Cu2 Hg1 S3 Se1 Si1 (space group Cm) (at 300 K) was studied in DFT (r2SCAN), where its frequency below which phonons contribute 50% of κ$_{L}$ in 100 nm grains equals 38 1/cm and its frequency below which phonons contribute 90% of κ$_{L}$ in 100 nm grains equals 94 1/cm. Within r2SCAN with HSE06 band edges, O vacancy in PdTiO4 (space group I41md) (site 8b at 0 0.3 0.5) (remark: further charges may be stable) is found to have an unpaired-electron count n$_{unp}$ at a net charge of +1 of 1 and an unpaired-electron count n$_{unp}$ at a net charge of 0 of 0.00. Within PET-OMAD-S (machine-learned potential), Ga5P4As (space group Imm2) is found to have a formation energy from the elements of -0.38 eV/atom. Within r2SCAN+SOC, TaNb2Mo5 (space group I4/mmm) (-1% biaxial strain in the (001) plane) is found to have a near-Fermi-level density of states (DOS, window half-width ≈ 0.2 eV) of 0.511 states/eV per atom, an energy relative to the unstrained structure of 4.714 meV/atom and a mean in-plane stress (negative in compression) of -4.712 GPa. S2 Sb3 Te2 (space group C2/m) was studied in r2SCAN+rVV10, where its Bader volume averaged over Sb sites equals 24.1 Å^3, its Bader volume averaged over Te sites equals 38.4 Å^3 and its Bader volume averaged over S sites equals 28.3 Å^3. Sb incorporated on the Cu sublattice (SbCu) in orthorhombic SrCuO$_{2}$ (1 in 8) was studied in r2SCAN+rVV10 (remark: doubtful: it includes the strain energy of another functional's geometry), where its substitution energy equals 0.11 eV. Within DFT (r2SCAN), Ba2Pd6SnP (space group R-3m) is found to have a formation energy from the elements of -0.74 eV/atom. SrAsSe2F (space group P4/nmm) was studied in r2SCAN+rVV10, where its magnitude of e²qQ/h at the As site equals 67.4 MHz, its max. NQR freq. (As) equals 33.7 MHz, its zz component of the F electric-field-gradient tensor in its principal axis system equals 1.54 ×10²¹ V/m² and its EFG asymmetry (F) equals 0.00. Within r2SCAN+U, Cr1 F6 Mn1 Na1 (space group P321) (at 600 K) is found to have a phonon thermal conductivity in the a direction inside one 100 nm grain of 1.4 W m⁻¹ K⁻¹, a single-grain lattice thermal conductivity κ$_{l}$ (b axis, 100 nm grain) of 1.4 W m⁻¹ K⁻¹ and a κ$_{L}$ ∥ c (within one 100 nm grain) of 1.0 W m⁻¹ K⁻¹. O6 Ra2 Sr1 U1 (space group P2$_{1}$/c) was studied in DFT (r2SCAN), where its occupation n_6d per U atom equals 1.8, its barycentre of the filled part of the U 6d band referenced to the valence band edge E$_{v}$ equals -2.64 eV, its occupation n_5f per U atom equals 2.5, its barycentre of the filled part of the U 5f band referenced to the valence band edge E$_{v}$ equals -1.50 eV, its occupation n_2p per O atom equals 4.9 and its barycentre of the filled part of the O 2p band referenced to the valence band edge E$_{v}$ equals -1.51 eV. S1 Te1 W1 (space group R3m) (+2% biaxial strain in the (0001) plane, other dimensions held) was studied in r2SCAN+D3(BJ), where its lowest zone-center optical phonon frequency (negative if imaginary) equals 19.48 1/cm. Within r2SCAN+U, CoFeF6 (space group P-1) is found to have a total magnetic moment per atom of 0.04 μB/atom. Ge3 Pt1 Sr1 (space group I4mm) was studied in PBEsol with spin–orbit coupling, where its phonon energy at 50% accumulation of the 77 K electrical resistivity equals 12 meV. Within DFT (r2SCAN), Hf1 Mg3 N6 Zr2 (space group C2/m) is found to have an electron effective mass m* of 0.39 m₀. K2SeS2O6 (space group P21/c) was studied in r2SCAN shifted to the HSE06 gap, where its static index of refraction (electronic only) equals 1.68, its high-frequency dielectric constant ε$_{∞}$ equals 2.82, its n(589 nm) equals 1.71, its long-wavelength birefringence equals 0.133, its optical birefringence at 589 nm equals 0.152 and its Abbe no. equals 31. Al1 La1 O6 Sc1 Y1 (space group R3) (+0.8% biaxial strain in the (0001) plane) was studied in DFT-PBEsol, where its energy relative to the unstrained structure equals 1.678 meV/atom and its mean in-plane stress (negative in compression) equals 3.137 GPa. The (0001) surface of Ga2 Pt2 Zn1 (space group P-3m1) was studied in DFT (r2SCAN), where its WF equals 4.74 eV. La2RhN3 (space group Immm) was studied in DFT (r2SCAN), where its partial DOS of La 5d states at E$_{F}$ per eV and La atom equals 0.073, its partial DOS of La 4f states at E$_{F}$ per eV and La atom equals 0.060, its partial DOS of Rh 4d states at E$_{F}$ per eV and Rh atom equals 0.59 and its partial DOS of N 2p states at E$_{F}$ per eV and N atom equals 0.40. Au2 Cs4 P1 Sb1 (space group Amm2) was studied in HSEsol, where its calculated lowest direct band-gap energy E$_{dir}$ equals 1.577 eV. Within r2SCAN+U shifted to the HSE06 gap, Cs3 F9 Fe2 (space group P6$_{3}$/mmc) is found to have a static index of refraction (electronic only) of 1.53, a high-frequency dielectric constant ε$_{∞}$ of 2.34, a n(589 nm) of 1.54, a long-wavelength birefringence of 0.014, an optical birefringence at 589 nm of 0.015 and an Abbe no. of 57. Ir1 Mg1 Nb1 Rh1 (space group F-43m) was studied in DFT (r2SCAN), where its formation energy from the elements equals -0.56 eV/atom. Cl7 Mn2 Rb3 (space group I4/mmm) was studied in r2SCAN+U+rVV10, where its volume per atom equals 27.5 Å³/atom. When it is measured, the volume is 28.21 Å³/atom (diffraction). Ga1 In1 Mg1 Zr1 (space group Pmmm) was studied in DFT (r2SCAN), where its partial DOS of Zr 4d states at E$_{F}$ per eV and Zr atom equals 0.75, its partial DOS of In 5s states at E$_{F}$ per eV and In atom equals 0.033, its partial DOS of In 5p states at E$_{F}$ per eV and In atom equals 0.15, its partial DOS of Ga 4s states at E$_{F}$ per eV and Ga atom equals 0.035 and its partial DOS of Ga 4p states at E$_{F}$ per eV and Ga atom equals 0.13. Ho4GaSbS9 (space group Aea2) was studied in hybrid DFT (HSE06), where its formation energy from the elements equals -1.72 eV/atom.